r2SCAN+rVV10 run on P4/mmm TiAl(101) on P21/c Mg3P2O8(011) finished: shortest distance across the interface = 1.96 Å, interface dipole potential step ΔV = -0.05 eV
DFT-r2SCAN run on Zn3La3Si2 (Cmcm, no. 63) finished: bare Drude plasma energy = 2.02 eV, smallest eigenvalue of the unscreened plasma frequency tensor = 1.62 eV, lowest bulk plasmon energy = 12.91 eV, solar-weighted absorptance of an optically thick sample = 49 %, light transmittance τv of a 10 nm layer = 28 %, spectral width of the indefinite-permittivity range = 0.00 eV
r2SCAN+rVV10 with HSE06 band edges run on Cs2CdSn3Se8 (P212121), Sb on Sn's site, site 4a at 0.23 0.43 0.98, in the growth that favours it most finished: energy of formation for net charge +1 with the electron chemical potential at the VBM = -0.47 eV
DFT-r2SCAN run on Cu4Al (P21/m) finished: mean Cu Bader volume = 13.1 Å3, mean Al Bader volume = 7.0 Å3
DFT-r2SCAN run on Y2Ni3RuAs4 (P-4m2) finished: ρλ product along the least favorable axis = 38.1 ×10⁻¹⁶ Ω m², transport spin polarization = 15 %
DFT-r2SCAN run on IrNiLa2Ge4 (Amm2, no. 38) finished: unscreened plasma frequency = 4.12 eV, root-mean-square Fermi velocity = 5.24 ×10⁵ m/s, ρλ = 16.1 ×10⁻¹⁶ Ω m², minimum plasma energy ħω_p = 2.51 eV, max. plasma freq. = 4.74 eV, ρλ product along the best axis = 11.6 ×10⁻¹⁶ Ω m²
DFT-r2SCAN run on CuGaAl4 (I41/amd) finished: unscreened plasma frequency = 5.88 eV, root-mean-square Fermi velocity = 9.69 ×10⁵ m/s, ρλ = 14.6 ×10⁻¹⁶ Ω m², minimum plasma energy ħω_p = 5.51 eV, max. plasma freq. = 6.05 eV, ρλ product along the best axis = 14.0 ×10⁻¹⁶ Ω m²
r2SCAN+rVV10 run on rhombohedral Sb2Te3, neutral vacant Te site (VTe), 6c position, (x, y, z) = (0, 0, 0.21), tellurium-rich environment finished: change in total magnetic moment = 0.0 μB
r2SCAN+rVV10 run on AuCs2Cl (Cmcm, no. 63) finished: electron DOS effective mass = 1.4 m0, effective density of states in the conduction band at room temperature = 4e+19 cm^-3, energy of the next conduction band above the lowest one = 0.81 eV, hole effective mass = 0.52 m0, mdh* = 1.0 m0, 300 K effective density of valence-band states NV = 2.6e+19 cm^-3
DFT-HSE06 run on a-AlMgO (atomic ratio Al:Mg:O = 28.6:14.3:57.1), vacant O site (VO), ⟨…⟩ over sites (remark: this method failed its lab check; a learned potential made the glass) finished: trap level Et − Ev (2−/0) = 5.25 eV, trap depth Ec − Et (2−/0) = -0.08 eV
r2SCAN with HSE06 band edges run on AgLa3SiS7 (P63, no. 173), Sr atom occupying an Ag lattice site (SrAg) finished: trap level Et − Ev (0/+) = 2.74 eV, donor ionization energy (0/+) = 0.06 eV
DFT-r2SCAN run on Al2Hf5C3 (0001) (R-3m, no. 166) finished: surface energy γ = 2.1 J m⁻²
DFT-PBEsol run on Cu10PtCo (C2/m, no. 12), pressure: 6 GPa (remark: without LO-TO splitting) finished: top zone-centre optical mode = 287 cm-1
DFT-r2SCAN run on Ag2Ta4O11 (R-3c) finished: in-plane (ab) hole effective mass = 7.0 m0, m*h,∥c = 2.5 m0
DFT-r2SCAN run on Er2O2CN2 (P-3m1, no. 164) finished: rms atomic displacement of erbium per Cartesian direction at 298 K = 0.067 Å, rms atomic displacement of carbon per Cartesian direction at 298 K = 0.082 Å, rms atomic displacement of oxygen per Cartesian direction at 298 K = 0.077 Å, rms atomic displacement of nitrogen per Cartesian direction at 298 K = 0.097 Å
r2SCAN+rVV10 run on C12H44N4O16P4 (P-1, no. 2) finished: convex hull distance ΔE_hull = 100 meV atom⁻¹, atomization energy per atom = 4.19 eV per atom, calculated density = 1.61 g/cm³
r2SCAN+rVV10 run on TbSeI (Pmmn, no. 59) finished: formation energy from the elements = -1.9 eV per atom
DFT-r2SCAN run on Cu4Hf3Ge2 (11-21) (P-62m, no. 189) (remark: on the Cu side of (11−21), with the saddle 0.91 eV below the gas) finished: r2SCAN H2O(g) dissociative chemisorption barrier = 0.00 eV
DFT-PBEsol run on PbIn2CdO6 (R3, no. 146) finished: lowest optical phonon frequency at Γ (imaginary shown as negative) = 96.99 cm-1
DFT-r2SCAN run on Sc2TiSnN (P4/mmm) finished: magnitude of the Ti quadrupole coupling constant = 66.0 MHz, highest nuclear quadrupole resonance frequency of titanium = 14.1 MHz, zz component of the Sn electric-field-gradient tensor in its principal axis system = -2.49 ×10²¹ V/m², Sn-site field-gradient asymmetry parameter = 0.00, zz component of the N electric-field-gradient tensor in its principal axis system = -2.06 ×10²¹ V/m², N-site field-gradient asymmetry parameter = 0.00
r2SCAN+rVV10 run on Ba2SiSe4 (Pnma, no. 62) finished: convex hull distance ΔE_hull = 23 meV atom⁻¹, atomization energy per atom = 4.56 eV per atom, calculated density = 4.97 g/cm³ [experiment: Ba2SiSe4 (monoclinic, P21/m): density 4.9 g/cm³ (calculated from X-ray cell)]
DFT-HSE06 run on double perovskite MoMnBa2O6 finished: wavenumber of the strongest Raman band above 50 cm⁻¹ at the HSE06 level = 802 cm-1, HSE06-calculated scattering efficiency S of the strongest Raman band above 50 cm⁻¹ = 834.6 10⁻⁹ per cm and steradian, total Raman scattering efficiency above 50 cm⁻¹ (HSE06, LO modes excluded) = 1208.9 10⁻⁹ per cm and steradian, HSE06 area fraction of the strongest peak in the Raman spectrum = 69 %, ω_max(Γ) in HSE06 without LO-TO splitting = 802 cm-1
r2SCAN + SOC run on Ag3N5O6 (Cmc21, no. 36), holes finished: Seebeck coefficient S at T = 600 K and doping concentration 1e+18 cm⁻³ = 763 μV/K, Seebeck coefficient S at T = 600 K and doping concentration 1e+19 cm⁻³ = 564 μV/K, Seebeck coefficient S at T = 600 K and doping concentration 1e+20 cm⁻³ = 366 μV/K, Seebeck coefficient S at T = 600 K and doping concentration 1e+21 cm⁻³ = 169 μV/K
HSE06 with spin-orbit coupling where it matters, over all directions run on CdAg2SiS4 (Pc, no. 7), carriers: electrons finished: conduction-band effective mass = 0.23 m0
DFT-HSE06 run on Al2Ag3La (P6/mmm, no. 191) finished: atomic volume = 21 Å3/atom [experiment: volume 20.21 Å³/atom (diffraction)]
r2SCAN+rVV10 run on SrNiTeO6 (P312) finished: bulk modulus B = 116 GPa
r2SCAN+U+rVV10 run on WCoTeO6 (P21212, no. 18) finished: Pugh's ductility index (B/G) = 2.16, longitudinal sound velocity vL = 4.26 km/s, transverse sound velocity = 2.28 km/s, Debye velocity = 2.55 km/s, T_Debye = 324 K, κ_min = 0.90 W/(m K)
DFT-HSE06 run on Cs2LiCmI6 (Fm-3m, no. 225) finished: calculated minimum direct band gap = 3.98 eV, bandgap calculated with spin–orbit coupling (SOC) = 3.59 eV
DFT-r2SCAN run on L21 GaFeCo2 (111), a half-occupied layer of Co termination above Fe and, on the other side, a half-occupied layer of Co termination above Ga finished: surface energy averaged over both terminations = 2.56 J m⁻², mean tensile surface stress τ (in-plane average) = 1.5 N/m
r2SCAN+rVV10 run on AuAg2S2 (I4/mmm, no. 139) finished: bulk modulus B = 63 GPa
DFT-r2SCAN run on Al2CuAgSe4 (I-42m, no. 121), at T = 300 K finished: phonon thermal conductivity = 2.3 W/(m K), lattice thermal conductivity without isotope scattering = 2.3 W/(m K), κph with boundary scattering for 100 nm grains = 1.5 W/(m K), lattice heat diffusivity = 1.4 mm²/s, volumetric heat capacity at constant volume = 1.66 MJ/(m³ K), anharmonic phonon linewidth as a percentage of phonon frequency (weighted by heat capacity) = 3.1
r2SCAN with HSE06 band edges run on AgCaSb (Pnma, no. 62), C atom occupying a Sb lattice site (CSb), in the growth limit that most favours this defect finished: energy of formation for net charge 0 with the electron chemical potential at the VBM = 3.24 eV, energy of formation for net charge -1 with the electron chemical potential at the VBM = 3.24 eV